| crystal | symmetry | case | theory | remark | result | experimental value |
|---|---|---|---|---|---|---|
| SrZrTeO6 | No. 163 | evaluated at temperature T = 300 K | DFT (r2SCAN) | - | lattice thermal conductivity κ_L of an individual 100 nm crystallite along the a axis 4.2 W/mK; lattice thermal conductivity along the b axis within a single 100 nm grain 4.2 W/mK; c-axis lattice thermal conductivity of a single 100 nm grain 2.4 W/mK | - |
| Sc-Ag compound ScAg2 | No. 139 | - | PET-OMat (a learned potential that was trained on PBE), at its own relaxed structure and not DFT's | - | ΔH_f -0.3 eV per atom | - |
| LaAuPd2 | R3m | on the lattice of LaAuCu2 | AM05 | - | near-Fermi-level density of states (DOS, window half-width ≈ 0.2 eV) 0.598 states/eV per atom; mean magnitude of the group velocity on the Fermi surface 3.672 10⁵ m/s | - |
| Sr-Pd-Ga compound SrPd2Ga | No. 194 | neutral H interstitial defect, supercell of 32 atoms | DFT (r2SCAN) | - | maximum host-atom displacement 0.210 Å | - |
| Ni-Pt-Al compound Ni12Pt3Al | No. 123 | - | DFT (r2SCAN) | - | DOS at the Fermi level 1.12 per eV per atom | - |
| Fe-Zn compound FeZn6 | No. 225 | Ni dopant on a Fe site, 1 out of 4 | WC | - | near-Fermi-level density of states (DOS, window half-width ≈ 0.4 eV) 0.398 states/eV per atom; spin polarization P close to the Fermi level -6.59 %; net μ_spin per cell 3.697 μ_B; maximum spin magnetic moment on a single atom 1.309 μ_B | - |
| Mn-Al compound Mn2Al | No. 139 | - | DFT (r2SCAN) | - | net spin moment 0.0 μB/atom | - |
| magnesium nickel oxide MgNiO2 | No. 83 | - | hybrid DFT (HSE06) | - | calculated smallest direct band-gap energy E_g,dir 5.11 eV; D_calc 5.22 g/cm³; decomposition energy ΔE_d (compound minus competing phases) 6 meV atom⁻¹ | - |
| Sr-Hg-In compound SrHg2In2 | No. 139 | - | OFR2 | - | calculated E_g 0.0 eV | - |
| Ba3Cr2S6 | R-3c | - | DFT (r2SCAN) | - | calculated smallest direct band-gap energy E_g,dir 1.34 eV | - |
| CsCeTeCl2 | Cmcm | - | r2SCAN+rVV10 | - | m*_DOS (electrons) 1.5 m0; CB effective density of states at 300 K 4.4e+19 cm⁻³; energy of the next same-spin conduction band above the lowest conduction band 0.43 eV; density of states effective mass of holes 25 m0; 300 K effective density of valence-band states N_V 3.1e+21 cm⁻³; energy separation to the next valence band of the same spin 0.00 eV | - |
| Gd2Ge2O7 | P41212 | at 300 K | DFT (r2SCAN) | - | lattice component of thermal conductivity (κ_l) 3.4 W/mK; lattice thermal conductivity κ_pure of isotopically pure material 3.4 W/mK; polycrystalline lattice thermal conductivity (100 nm grain size) 2.4 W/mK; phononic thermal diffusivity 1.4 mm²/s; heat capacity at constant volume (C_v) 2.32 MJ/(m³ K); heat-capacity-weighted phonon–phonon linewidth in per cent of frequency 2.1 | - |
| Rb2CeBr2Cl4 | No. 139 | - | r2SCAN+rVV10 | - | ab-plane hole mass 2.7 m0; c-axis hole effective mass 1.1 m0 | - |
| sodium yttrium oxide NaYO2 | No. 166 | - | DFT (r2SCAN) | - | mean atomic volume 14 Å³/atom | NaYO2 (C2/c): volume = 13.62 Å³/atom (diffraction) |
| Ba-Ag-Au compound Ba2AgAu6 | No. 157 | - | DFT (r2SCAN) | - | ΔH_f -0.5 eV per atom | - |
| ordered Hf0.5Zr0.5O2 | No. 14 | - | DFT (r2SCAN) | - | root-mean-square displacement of hafnium atoms along a at 298 K 0.061 Å; rms displacement u_rms of Hf along [010] at T = 298 K 0.065 Å; root-mean-square displacement of hafnium along the c axis at 298 K 0.061 Å; root-mean-square displacement of zirconium atoms along a at 298 K 0.064 Å; rms displacement u_rms of Zr along [010] at T = 298 K 0.068 Å; root-mean-square displacement of zirconium along the c axis at 298 K 0.064 Å | - |
| forsterite (Mg2SiO4) | No. 62 | - | HSE06, on the structure from r2SCAN+U, of the electrons alone, at long wavelengths | - | n_HSE06 1.639; optical birefringence from the HSE06 hybrid functional 0.032 | refractive index = 1.63 (forsterite, at 589 nm, single listed value), size of the birefringence = 0.035 (forsterite, at 589 nm, gamma minus alpha) |
| Rb2Ca2NpO6 | C2/m | - | r2SCAN+U | - | net spin moment 0.1 μB/atom | - |
| K2B4O5(OH)4 | No. 60 | - | DFT (r2SCAN) | - | m*_DOS (electrons) 0.64 m0; CB effective density of states at 300 K 1.3e+19 cm⁻³; energy offset of the second conduction band from the first 0.49 eV; hole effective mass 18 m0; density of states effective mass of holes 11 m0; 300 K effective density of valence-band states N_V 8.9e+20 cm⁻³ | - |
| calcium arsenide Ca5As4 | No. 64 | n-type carriers | r2SCAN + SOC | The undoped crystal's own electrons and holes change the coefficient by 10 μV/K or more up to 10¹⁹ per cm³ at 600 K and up to 10²⁰ at 900 K, and the second set's often at heavier doping and lower temperature too. Those values hang on the gap, and on giving electrons and holes the same relaxation time. r2SCAN usually makes a gap too narrow. HSE06 gives these bands a gap of 0.80 eV | max. power factor/τ (T = 300 K) 51 ×10¹⁰ W/(m K² s); max. power factor/τ (T = 600 K) 74 ×10¹⁰ W/(m K² s); max. power factor/τ (T = 900 K) 83 ×10¹⁰ W/(m K² s) | - |
| zirconium tungsten molybdenum sulfide ZrWMoS6 | No. 8 | isolated sheet, N = 2 layers | rVV10 | - | cleavage energy E_cl 0.5 J m-2 | - |
| NiAs-type PtBi | - | (11-20) surface, PtBi termination above PtBi | DFT (r2SCAN) | - | shift of the outer Bi atoms toward the vacuum, relative to the slab midplane 0.04 Å; shift of the outer Pt atoms toward the vacuum, relative to the slab midplane -0.34 Å | - |
| La5PtSb2 | Pbam | - | r2SCAN+rVV10 | - | bulk modulus 55 GPa | - |
| Na2C13(BH4) | No. 143 | - | r2SCAN+rVV10 | - | interlayer sliding barrier 0.13 meV/Å²; sliding energy barrier (higher value if there are two interlayer gaps) 0.13 meV/Å² | - |